Computed values

[PET-OMat-S (machine-learned potential)] tetragonal CuSnSr (P4/nmm): average volume per atom = 26 Å3/atom
[DFT-LDA] trigonal Be3Cu5S6Se2 (P3m1): average volume per atom = 16 Å3/atom
[mBEEF] Ti5Ga (Cmmm), +3% uniaxial strain along [001]: average volume per atom = 17 Å3/atom
[r2SCAN meta-GGA] tetragonal CdCu2I4 (I-42m): average volume per atom = 33 Å3/atom
[r2SCAN+rVV10] rhombohedral HfHgS2 (R3m): average volume per atom = 25 Å3/atom
[r2SCAN+rVV10] orthorhombic BiLa4NSb (Cmcm): average volume per atom = 30 Å3/atom
[r2SCAN+rVV10] monoclinic C14H12MnN2O6 (P21/c): average volume per atom = 10 Å3/atom
[r2SCAN meta-GGA] orthorhombic AlSi2Y6 (Immm): average volume per atom = 26 Å3/atom
[PET-OMAD-S (machine-learned potential)] hexagonal La3Sb5Ti (P63/mcm), ε_[11-20] = -2%, uniaxial: average volume per atom = 27 Å3/atom
[HSE06 hybrid DFT] tetragonal AlCu4Rh (P4/mmm): average volume per atom = 13 Å3/atom
[r2SCAN meta-GGA] rhombohedral HfN5Sc2Y2 (R-3m): average volume per atom = 13 Å3/atom
[r2SCAN meta-GGA] 4H-silicon carbide: average volume per atom = 10 Å3/atom [experimental value: SiC (R3m): volume = 10.36 Å³/atom (diffraction)]
[DFT (PBEsol)] tetragonal Al3Fe2Ru (P4/mmm): average volume per atom = 12 Å3/atom
[r2SCAN+rVV10] OsO4 (C2/c): average volume per atom = 15 Å3/atom [experimental value: OsO4 (C2): volume = 16.43 Å³/atom (diffraction)]
[HSE06 hybrid DFT] cubic AgSbSn (F-43m): average volume per atom = 26 Å3/atom
[r2SCAN meta-GGA] tetragonal Cd2GeN4Si (I-4): average volume per atom = 12 Å3/atom
[r2SCAN meta-GGA] rhombohedral C6Ca2Ta5 (R-3m): average volume per atom = 13 Å3/atom
[r2SCAN meta-GGA] alpha-BN6P3: average volume per atom = 10 Å3/atom
[LDA+U] tetragonal CdMg2Te4Zn (P-4m2), under biaxial strain of +3% in the (110) plane: average volume per atom = 32 Å3/atom
[r2SCAN meta-GGA] orthorhombic calcium orthogermanate (Pbam): average volume per atom = 12 Å3/atom [experimental value: Ca2GeO4 (Pnma): volume = 14.46 Å³/atom (295 K, diffraction)]
[r2SCAN meta-GGA] tetragonal BaGaInRh2 (P4/nmm): average volume per atom = 22 Å3/atom
[r2SCAN+SOC] monoclinic As4Ca3Ga2 (C2/c): average volume per atom = 24 Å3/atom
[r2SCAN meta-GGA] orthorhombic LaLiN4Th2 (Cmcm): average volume per atom = 16 Å3/atom
[DFT (PBEsol)] In2Al2PAs3 (Cmm2), -3% biaxial strain in the (001) plane: average volume per atom = 24 Å3/atom
[DFT (PBEsol)] TaNbW2 (P2/m): average volume per atom = 16 Å3/atom
[r2SCAN+U] monoclinic Cr3CuO16P4 (Pm): average volume per atom = 11 Å3/atom
[r2SCAN meta-GGA] orthorhombic Am2N4Np (Pbam): average volume per atom = 15 Å3/atom
[HSE06 hybrid DFT] pseudobrookite ferric titanate: average volume per atom = 11 Å3/atom [experimental value: volume = 11.32 Å³/atom (diffraction)]
[r2SCAN meta-GGA] rhombohedral In2Pb5 (R-3m): average volume per atom = 30 Å3/atom
[DFT (PBEsol)] tetragonal La2MgY (P4mm), under biaxial strain of +1.6% in the (001) plane: average volume per atom = 31 Å3/atom
[BEEF-vdW] orthorhombic Al5CoNi2 (Imm2): average volume per atom = 13 Å3/atom
[r2SCAN meta-GGA] rhombohedral strontium metasilicate (R-3m): average volume per atom = 11 Å3/atom [experimental value: SrSiO3 (C2/c): volume = 14.87 Å³/atom (293 K, diffraction)]